DFT results

Q: What does r2SCAN+U give for a neutral missing Ni atom in Ni2Te3O8 [C2/c] (Ni-rich)?
A: The formation energy E_f is 5.10 eV.

Q: What does r2SCAN+rVV10 give for CmSI [R-3m]?
A: The splitting between the top valence band and the next same-spin band is 0.30 eV.

Task: estimate the r2SCAN+SOC result for Ti2MoCo [P4/mmm].
Answer: m_orb(Ti) for M ∥ c -0.007 Bohr magnetons, m_orb(Co) for M ∥ c 0.047 Bohr magnetons and orbital moment per Co atom (M ∥ a) 0.045 Bohr magnetons

Task: estimate the r2SCAN meta-GGA result for Sc2InS4 [Fd-3m].
Answer: Sc 3d contribution to N(EF) in states per eV per Sc atom 0.75, In 5s contribution to N(EF) in states per eV per In atom 0.67, In 5p contribution to N(EF) in states per eV per In atom 0.12 and S 3p contribution to N(EF) in states per eV per S atom 0.097

Task: estimate the r2SCAN+U result for SrV3O7 [Pnma] (at T = 600 K).
Answer: median speed of heat-carrying phonons along the lowest-κ direction 1.8 km s⁻¹ and median phonon lifetime (heat-carrying modes, minimum-κ direction) 2.3 ps

Q: What does r2SCANh give for Zn8ZrTi7N16 [P1]?
A: The magnetization M is 0.00 Bohr magnetons per atom.

Task: estimate the r2SCAN meta-GGA result for BiZr4N2S [P-6m2].
Answer: average Bi Bader charge -1.04 e, average Zr Bader charge 1.61 e, average N Bader charge -1.98 e and average S Bader charge -1.44 e

Task: estimate the r2SCAN+rVV10 with HSE06 band edges result for interstitial H in MgHgSe2 [P-4m2].
Answer: (+/0) donor level above the valence band 1.50 eV and (+/0) donor level below the conduction band 0.01 eV

Q: What does r2SCAN meta-GGA give for Ca3LaAu2 [Pmc21]?
A: The D(EF) is 0.63 per eV per atom.

Task: estimate the r2SCAN+U and HSE06 result for Ba2Co(OH)6 [P2_1/c].
Answer: max. polar LO freq. 3719 cm^-1

Q: What does r2SCAN meta-GGA give for Ca5YIn6 [Immm]?
A: The stiffness matrix element C11 is 86.2 GPa, the stiffness matrix element C12 is 34.7 GPa, the stiffness matrix element C13 is 2.9 GPa, the stiffness matrix element C22 is 54.1 GPa, the stiffness matrix element C23 is 35.5 GPa and the stiffness matrix element C33 is 86.5 GPa.

Task: estimate the r2SCAN+rVV10 result for BaGe6 [R-3m] (remark: with most of the surface rearranged).
Answer: Wulff-averaged surface energy 0.85 J/m², proportion of the equilibrium particle surface occupied by the dominant facet type 39 %, flatness of the Wulff construction 1, Wulff shape elongation 1.12, Wadell sphericity of the Wulff polyhedron 0.96 and energy of formation of a 5 nm nanocrystal -0.037 eV per atom

Task: estimate the r2SCAN meta-GGA result for Sr2Ir3AuSb4 [P-4m2].
Answer: Sb 5p PDOS per atom integrated over occupied states 3.6 and occupied Sb 5p band center relative to the Fermi level -3.96 eV

Task: estimate the r2SCAN meta-GGA result for VAlB4 [Immm].
Answer: logarithmic derivative of the magnetic moment with respect to volume 4.32 and inverse volume compressibility 212 GPa

Q: What does HSE06 hybrid DFT give for TiZn2Al5 [C2/m] (biaxially strained by -1% in the (010) plane)?
A: The electronic DOS in a window of about ±0.2 eV centered on the Fermi energy is 0.242 states/eV per atom, the energy relative to the unstrained structure is 1.786 meV per atom and the direction-averaged in-plane stress σip (positive for tension) is -1.824 GPa.

Q: What does r2SCAN+rVV10 give for Ba2As2Se5 [Ima2]?
A: The volume is 30.8 Å^3/atom.
As measured, Ba2As2Se5 (P21) has a volume of 29.21 Å³/atom (293 K, diffraction).

Q: What does r2SCAN+rVV10 give for In2Te3 [Cc]?
A: The rigidity modulus is 13.5 GPa, the tensile modulus is 34.2 GPa, the Poisson's ratio is 0.26, the density ρ is 5.63 g/cm³, the inverse volume compressibility is 24.0 GPa and the elastic anisotropy (universal index) is 0.45.
When In2Te3 (F-43m) is measured, the density is 5.8 g/cm³.

Q: What does r2SCAN meta-GGA give for Y3WO6(BO3) [P63]?
A: The density-of-states mass of conduction electrons is 3.0 m_e, the effective density of states in the conduction band at 300 K is 1.3e+20 cm^-3, the energy difference between the first and second conduction bands is 0.18 eV, the effective mass of holes is 3.4 m_e, the hole DOS mass mdh is 6.3 m_e and the Nv at 300 K is 4e+20 cm^-3.

Q: What does r2SCAN+rVV10 give for AgMnTe3 [C2/c]?
A: The average Ag Bader charge is 0.15 e, the average Mn Bader charge is 0.92 e and the average Te Bader charge is -0.36 e.

Q: What does PET-OMat-S (machine-learned potential) give for NbMo6 [R-3m]?
A: The lowest optical-branch frequency at the BZ center (negative for an imaginary mode) is 166.2 cm^-1.

Task: estimate the r2SCAN+rVV10 with HSE06 band edges result for monolayer HfSeS stacked on monolayer PtSeTe (remark: unreliable, as it has next to no gap).
Answer: conduction band offset (HfSeS relative to PtSeTe) -0.920 eV

Task: estimate the r2SCAN meta-GGA result for Y2RuIr [Fm-3m].
Answer: B0 132 GPa

Q: What does r2SCAN+U+rVV10 give for Na2PbMnBr6 [R3]?
A: The effective hole mass parallel to the ab plane is 2.8 m_e and the hole effective mass along c is 2.8 m_e.

Task: estimate the SevenNet-l3i5 (machine-learned potential) result for a substitutional Fe impurity at the Pt site in Hf6PtSn [Pm-3] (substituted fraction x = 1/4).
Answer: substitution energy E_sub 1.93 eV

Task: estimate the r2SCAN meta-GGA result for CaAg9Bi2 [R-3m].
Answer: ωp 3.91 eV, Fermi velocity vF (rms) 6.10 ×10⁵ m/s, interconnect figure of merit ρλ 20.7 ×10⁻¹⁶ Ω m², lowest plasma frequency ωp 3.89 eV, max. plasma freq. 3.94 eV and ρλ product along the best axis 20.6 ×10⁻¹⁶ Ω m²

Q: What does r2SCAN meta-GGA give for Ba4GaSbO8 [Cmmm]?
A: The rigidity modulus is 48.8 GPa, the tensile modulus is 126 GPa, the Poisson's ratio is 0.29, the density ρ is 6.54 g/cm³, the inverse volume compressibility is 98.6 GPa and the elastic anisotropy (universal index) is 0.29.

Q: What does r2SCAN+rVV10 with HSE06 band edges give for the interface between Au(111) and BaWO4(101)?
A: The barrier height ΦBn is 3.76 eV.

Task: estimate the r2SCAN meta-GGA result for YCoSn [Pnma].
Answer: magnetization 0.00 T, Fermi-level spin polarization magnitude 0.00 % and ferromagnetic stabilization energy relative to the lowest competing magnetic order -55 meV per magnetic atom

Q: What does r2SCAN meta-GGA give for Hf2Co [I4/mcm]?
A: The logarithmic derivative of the magnetic moment with respect to volume is 5.37 and the inverse volume compressibility is 130 GPa.

Q: What does full matrix elements in PBEsol, on HSE06's bands give for zinc-blende MgS (carriers: both)?
A: The mobility of electrons from a full-matrix-element calculation is 230 cm²/Vs and the mobility of holes computed using the full matrix elements is 8 cm²/Vs.

Q: What does r2SCAN meta-GGA give for a Gd4Zr3O12(111) slab [P-1] (outermost layer O, subsurface O and O, from the bulk band edges)?
A: The surface electron affinity (EA) is 1.95 eV.

Task: estimate the r2SCAN+rVV10 result for K2AgAs [Cmcm].
Answer: density-of-states mass of conduction electrons 0.58 m_e, effective density of states in the conduction band at 300 K 1.1e+19 cm^-3, energy difference between the first and second conduction bands 0.15 eV, effective mass of holes 2.8 m_e, hole DOS mass mdh 2.9 m_e and Nv at 300 K 1.2e+20 cm^-3